DFT results

We ran r²SCAN with the coupling to phonons on palladium hydride (Pd<sub>3</sub>H<sub>2</sub>) (R-3c) (spin-orbit: if heavy) and found that its Sommerfeld constant from r2SCAN with any spin-orbit coupling correction included is 4.40 mJ/(mol K²). Measurements on NbTe2 (C2/m) find a = 19.321, b = 3.634, c = 9.308 Å (295 K, powder XRD, on the paper's own axes). Measurements on unstrained NbTe2 (C2/m) find a density of 7.62 g/cm³. When monoclinic NbTe<sub>2</sub> (+2.25% [010] uniaxial strain) is calculated with r²SCAN, the lattice parameter along the a axis is 14.90 Å, the length of lattice vector b is 3.777 Å, the lattice constant c is 9.580 Å, the volumetric mass density is 6.923 g/cm³, the mean distance to the closest neighbouring atom is 2.754 Å and the shortest Nb–neighbor distance in the first coordination shell is 2.675 Å. We ran CCSD(T) embedded in RPA+ on nickel diffusing interstitially in bixbyite Sc<sub>2</sub>O<sub>3</sub> (q=0) (remark: this method missed its lab check) and found that its migration barrier in all three dimensions is 0.91 eV. We ran r²SCAN on Bi3Ni18AsS16 (I4/mmm) and found that its plasma frequency is 1.74 eV, its RMS Fermi velocity is 2.55 ×10⁵ m/s, its electrical resistivity times electron MFP is 46.6 ×10⁻¹⁶ Ω m², its minimum plasma frequency is 1.46 eV, its largest principal plasma frequency is 2.19 eV and its product of resistivity and electron mean free path along the most favourable axis is 29.9 ×10⁻¹⁶ Ω m².